r²SCAN+rVV10 gives HgTe (P3221) a vibrational free energy (50 K) of 11 meV/atom, a vibrational free energy (100 K) of 0.0 meV/atom, a vibrational free energy (200 K) of -39 meV/atom, a vibrational free energy (298 K) of -90 meV/atom, a vibrational free energy (600 K) of -291 meV/atom and a vibrational free energy (1000 K) of -618 meV/atom. r²SCAN predicts that an orthorhombic Pd4H3(001) slab (Cmmm) has a work function of 5.14 eV. In the lab, NaAg2 (Fd-3m) shows a Debye temperature of 233 K (polycrystal, calorimetric, low-temperature heat capacity). r²SCAN gives cubic NaAg2 (Fd-3m) (remark: metallic, and in good metals electrons carry most of the heat) an electronic thermal conductivity by Wiedemann Franz at 300 K of 120 W/(m K), a bulk over shear modulus of 2.43, a longitudinal sound speed of 3.63 km/s, a transverse sound speed of 1.87 km/s, a mean sound speed of 2.10 km/s, a Debye temperature of 227 K and a minimum lattice thermal conductivity of 0.54 W/(m K). LDA (VWN) predicts that rhombohedral MgSmPd4In2 (R-3m) has a density of states within about 0.2 eV of the Fermi level of 2.166 states/eV per atom, a spin polarisation near the Fermi level of 78.05 % and a largest spin moment on one atom of 5.497 μB. r²SCAN gives tetragonal Cu3MnSe4 (I-42m) a formation energy of -0.35 eV/atom. r²SCAN+U predicts that Na3CrF6 (P21/c) has an effective density of valence states at 300 K of 1.3e+21 per cm³, a distance to the next valence band of its spin of 0.00 eV and a distance to the valence top of the other spin of 2.37 eV. HSE06 predicts that triclinic C9H14N2O2S (P-1) has a calculated band gap of 3.59 eV. PBEsol gives hexagonal Cd2SrBr6 (P-62m) (remark: doubtful) a hole mass (harmonic mean over directions) of 1.383 m_e.